Calculated properties

Compound; Symmetry; System; Functional; Remark; Result; expt.
Np2Rh2Sn; P4/mbm; -; PBEsol+SOC; -; "electronic density of states near the Fermi level (within about 0.2 eV) 2.292 states/eV per atom; maximum local spin moment 2.766 Bohr magnetons; maximum absolute site-resolved orbital moment m_orb 2.699 Bohr magnetons"; -
Ni2PdIn2; P3m1; -; r2SCAN+rVV10; -; electronic density of states near the Fermi level (within about 0.2 eV) 0.525 states/eV per atom; -
rock-salt zirconium monocarbide; Fm-3m; biaxial ε∥ = +1.5%, (110) plane; MS2; -; "electronic density of states near the Fermi level (within about 0.2 eV) 0.142 states/eV per atom; strain energy Es 9.005 meV/atom; average in-plane normal stress (+ tensile, − compressive) 7.349 GPa"; -
TiW2Mn; -; film, in (110) orientation,, approximately 9 Å thick, with Zr on the outermost Ti sites; r2SCAN meta-GGA; -; "electronic density of states near the Fermi level (within about 0.2 eV) 0.762 states/eV per atom; spin polarisation in the vicinity of the Fermi level -14.06 %; maximum local spin moment 2.889 Bohr magnetons"; -
PtAg; P-3m1; -; optPBE-vdW; -; "electronic density of states near the Fermi level (within about 0.2 eV) 0.726 states/eV per atom; Fermi-surface average of vF 5.101 10⁵ m/s"; -
BaLaO; P4/nmm; -; HSE06 hybrid DFT; -; "electronic density of states near the Fermi level (within about 0.2 eV) 0.842 states/eV per atom; shear modulus (VRH average) 10.45 GPa; modulus of elasticity (Hill average) 27.02 GPa; elastic stiffness c11 56.40 GPa; elastic stiffness c12 0.78 GPa; elastic stiffness c13 11.93 GPa"; -
Fr2WBr6; Fm-3m; (111) surface, 6.2 Å film; BEEF-vdW; -; electronic density of states near the Fermi level (within about 0.2 eV) 1.702 states/eV per atom; -
Ga4PAsSb2; Cm; -; DFT (PBEsol); doubtful: the k-mesh, or the interpolation on it, may be too coarse; electronic density of states near the Fermi level (within about 0.2 eV) 0.032 states/eV per atom; -
TaTi2C2N; P3m1; -; SCAN; -; electronic density of states near the Fermi level (within about 0.2 eV) 0.315 states/eV per atom; -
MgGe2; R-3m; -; DFT-LDA; -; "electronic density of states near the Fermi level (within about 0.2 eV) 0.259 states/eV per atom; Fermi-surface average of vF 8.028 10⁵ m/s; shear modulus (VRH average) 27.69 GPa; modulus of elasticity (Hill average) 71.33 GPa; elastic stiffness c11 100.8 GPa; elastic stiffness c12 32.45 GPa"; -
Cs2Cd2SbBi; P4mm; -; r2SCAN meta-GGA; -; electronic density of states near the Fermi level (within about 0.2 eV) 0.084 states/eV per atom; -
HfZrCu6; R-3; -; r2SCAN+D3(BJ)-ATM; -; electronic density of states near the Fermi level (within about 0.2 eV) 0.631 states/eV per atom; -
In3BN2P2; Pm; -; optB86b-vdW; -; electronic density of states near the Fermi level (within about 0.2 eV) 0.075 states/eV per atom; -
Ba2IrCu; R3m; -; optB88-vdW; -; electronic density of states near the Fermi level (within about 0.2 eV) 0.483 states/eV per atom; -
Rh; P63/mmc; -1% biaxial strain in the (0001) plane; r2SCAN meta-GGA; -; "electronic density of states near the Fermi level (within about 0.2 eV) 1.403 states/eV per atom; Fermi-surface average of vF 4.419 10⁵ m/s; Drude ħω_p (rms average over x, y and z) 8.527 eV; in-plane Drude plasma frequency 8.450 eV; ħω_p,c 8.679 eV; direction-averaged ρλ 3.917 10⁻¹⁶ Ω m²"; "Rh (Fm-3m): product of resistivity and mean free path 4.5 10⁻¹⁶ Ω m² (film, by Fuchs' model, Fuchs-Sondheimer fit of resistivity against thickness); unstrained Rh (Fm-3m): plasma energy 4.16 eV (from infrared Drude fit, optical), plasma energy 5.19 eV (from infrared Drude fit, optical)"
A15 V3Ir; Pm-3n; -; DFT-LDA; -; electronic density of states near the Fermi level (within about 0.2 eV) 0.672 states/eV per atom; -
TiO; P-62m; +3% biaxial strain in the (0001) plane; WC; -; electronic density of states near the Fermi level (within about 0.2 eV) 0.157 states/eV per atom; -
SrAlF6; Fm-3m; biaxial ε∥ = +1.2%, (001) plane; HSE06 hybrid DFT; -; "electronic density of states near the Fermi level (within about 0.2 eV) 1.546 states/eV per atom; strain energy Es 2.063 meV/atom; average in-plane normal stress (+ tensile, − compressive) 1.347 GPa"; -
Ti4NbCo5; P4/mmm; -; r2SCAN meta-GGA; -; "electronic density of states near the Fermi level (within about 0.2 eV) 0.729 states/eV per atom; spin polarisation in the vicinity of the Fermi level 38.39 %; maximum local spin moment 1.265 Bohr magnetons"; -
Pt2Pd3Zn2; C2/m; -; DFT (PBEsol); -; "electronic density of states near the Fermi level (within about 0.2 eV) 0.638 states/eV per atom; shear modulus (VRH average) 55.42 GPa; modulus of elasticity (Hill average) 152.3 GPa; νH 0.374; polycrystalline P-wave velocity 4.446 km s⁻¹; vt (polycrystal) 1.993 km s⁻¹"; -
Ir3Si2; P-3m1; biaxial ε∥ = -1%, (0001) plane; HSE12s; -; electronic density of states near the Fermi level (within about 0.2 eV) 0.172 states/eV per atom; -
BaMgAg2Si; I-4m2; -; AM05; -; electronic density of states near the Fermi level (within about 0.2 eV) 0.411 states/eV per atom; -
AgPtAu6; I4/mmm; biaxial ε∥ = +0.75%, (110) plane; OFR2; doubtful; electronic density of states near the Fermi level (within about 0.2 eV) 0.307 states/eV per atom; -
In3Se2S2; C2/m; -; r2SCAN+D3(BJ); -; electronic density of states near the Fermi level (within about 0.2 eV) 0.176 states/eV per atom; -
MoCo5; Cmmm; under biaxial strain of +3% in the (100) plane, other dimensions fixed; r2SCAN meta-GGA; -; "electronic density of states near the Fermi level (within about 0.2 eV) 0.907 states/eV per atom; spin polarisation in the vicinity of the Fermi level -4.61 %; maximum local spin moment 1.782 Bohr magnetons; average in-plane normal stress (+ tensile, − compressive) 8.774 GPa"; -
YZrCu2Ga2; P-6m2; -; WC; -; electronic density of states near the Fermi level (within about 0.2 eV) 0.794 states/eV per atom; -
Ti5Co; P4/mmm; -; AM05; -; "electronic density of states near the Fermi level (within about 0.2 eV) 1.228 states/eV per atom; spin polarisation in the vicinity of the Fermi level -2.09 %; maximum local spin moment 0.251 Bohr magnetons"; -
ZrTiPd2Cu2Al2; P-4m2; under uniaxial strain of +1.5% in the [001] direction; r2SCAN-L; -; "electronic density of states near the Fermi level (within about 0.2 eV) 0.465 states/eV per atom; strain energy Es 0.854 meV/atom; uniaxial tensile stress (negative in compression) 0.876 GPa"; -
LaIrAl5; P4/mmm; -; DFT-LDA; -; electronic density of states near the Fermi level (within about 0.2 eV) 0.263 states/eV per atom; -
CaPd3Ge; P4mm; -; r2SCAN meta-GGA; -; "electronic density of states near the Fermi level (within about 0.2 eV) 0.249 states/eV per atom; Drude ħω_p (rms average over x, y and z) 4.461 eV; in-plane Drude plasma frequency 4.202 eV; ħω_p,c 4.938 eV; direction-averaged ρλ 20.16 10⁻¹⁶ Ω m²; ab-plane ρ × λ 22.44 10⁻¹⁶ Ω m²"; -
(010)-oriented Au4Cu2Zn3 surface; C2/m; 7.6 Å thick film; r2SCAN+SOC; doubtful; electronic density of states near the Fermi level (within about 0.2 eV) 0.332 states/eV per atom; -
Hf2LiGa; Fm-3m; on the lattice of Hf2CuGa; DFT-LDA; -; "electronic density of states near the Fermi level (within about 0.2 eV) 0.436 states/eV per atom; Fermi-surface average of vF 3.544 10⁵ m/s"; -